r2SCAN predicts that Rb2ZnTiO4 (space group Cmc21) has a volume of 18.1 Å³/atom.
r2SCAN+U fit to orders gives NaFeO2 (space group I-42d) (transition: Néel) a Curie-Weiss temperature by the fit to orders of -1172 K, a magnon bandwidth by the fit to orders of 118 meV and a magnon speed by the fit to orders of 37.1 km/s.
r2SCAN gives monoclinic Ba3CaMoO7 (space group #4) a net moment of 0.00 μB/atom.
PET-OMat-S (machine-learned potential) predicts that orthorhombic CuIrMo2 (space group #25) has a bulk modulus of 240 GPa.
r2SCAN+rVV10 predicts that tetragonal AlReSi (space group #107) has a net moment of 0.00 μB/atom.
PBE predicts that Sb2O3 (space group P42/nmc) has a calculated least direct gap of 1.96 eV. When Sb2O3 (Pccn) is measured, the optical gap is 3.32 eV (taking the transition as direct, at an unstated temperature, by diffuse reflectance, on a powder).
r2SCAN gives YZr2B5H (space group R-3m) a density of 5.66 g/cm³, a cohesive energy of 6.31 eV/atom and a states at Fermi level of 0.195 per eV per atom.
PBEsol gives cubic CaF3Li (space group #221) a lowest optical phonon at the zone centre (negative if imaginary) of -77.23 cm⁻¹.
PBEsol gives tetragonal ordered Sc0.5In0.5N (space group #115) an elastic constant C13 of 122.9 GPa, an elastic constant C33 of 166.0 GPa, an elastic constant C44 of 60.88 GPa, a Poisson's ratio (Hill average) of 0.359, a longitudinal speed of sound in a polycrystal of 6.156 km/s and a transverse speed of sound in a polycrystal of 2.888 km/s.
PBEsol gives orthorhombic Ni4SbSm (space group #65) (remark: 4f moments left out) a net moment of 0.00 μB/atom.
r2SCAN gives tetragonal MoTcZr8 (space group #83) an energy of formation of -0.10 eV/atom.
r2SCAN gives rhombohedral AsFSr2 (space group #166) a density of 4.33 g/cm³, an energy above competing phases of 216 meV/atom and a cohesive energy of 4.05 eV/atom.
r2SCAN+U predicts that tetragonal F4InMo (space group #109) has a largest altermagnetic splitting of 0.17 eV, a mean altermagnetic splitting of 0.049 eV and a lead of the best altermagnetic order over the best other of 11.6 meV per magnetic atom.
Our DFT code (r2SCAN) gives Ge, doped with 10^19.45 cm⁻³ Ga, grown at 700 °C (remark: an upper limit) a log10 of the compensating charge per cm³ of 12.
vdW-DF-cx gives monoclinic MgAl2H8 (magnesium alanate) (space group #5) (no spin) a density of 1.34 g/cm³. Experimentally, MgAl2H8 (P-3m1) has a density of 1.1 g/cm³.
harmonic phonons (r2SCAN+U+rVV10, with PBEsol+U's Born charges) predicts that KMnO2 (space group C2/m) has a lowest optical phonon at Γ (negative if imaginary) by r2SCAN+U of 131 cm⁻¹, a highest phonon at Γ without the LO shift by r2SCAN+U of 592 cm⁻¹, a lowest phonon among the waves that double the cell (negative if imaginary) by r2SCAN+U of 63 cm⁻¹, a most imaginary phonon (negative, or 0 if there is none) by r2SCAN+U of 0 cm⁻¹, a top of the phonon spectrum by r2SCAN+U of 673 cm⁻¹ and a mean phonon frequency by r2SCAN+U of 312 cm⁻¹.
VASP (PBEsol with hybrid band edges) predicts that 10^20.7 cm⁻³ Nb-doped WS2 from growth at 1100 °C and anion share 0.7 has a log10 of the holes per cm³ of 20.70, a log10 of the solubility per cm³ of 20.44 and a supersaturation of 0.185 eV.
PBEsol gives tetragonal NRuW (space group #129) a bulk modulus of 357 GPa.
LDA predicts that a sheet of PtSe2 (two layers, parallel, Se over a deeper Se) has a binding energy of the two layers of 0.325 J/m².
HSE06 predicts that double perovskite AgAsCl6Cs2 (space group #225) has a net moment of 0.00 μB/atom.
r2SCAN predicts that CsBF4 (space group I41/amd) has a volume of 17.0 Å³/atom. In the lab, CsBF4 (Pnma) shows a volume of 18.12 Å³/atom (diffraction).
PBE+D3(BJ) predicts that a nanosheet of orthorhombic CdO4Sn3 (space group #38) (1 layer) has a cleavage energy of 0.56 J/m2.
r2SCAN predicts that rhombohedral FK2P3Th2 (space group #166) has an energy of formation of -1.74 eV/atom.
r2SCAN gives tetragonal AsBiO3 (space group #76) a net moment of 0.00 μB/atom.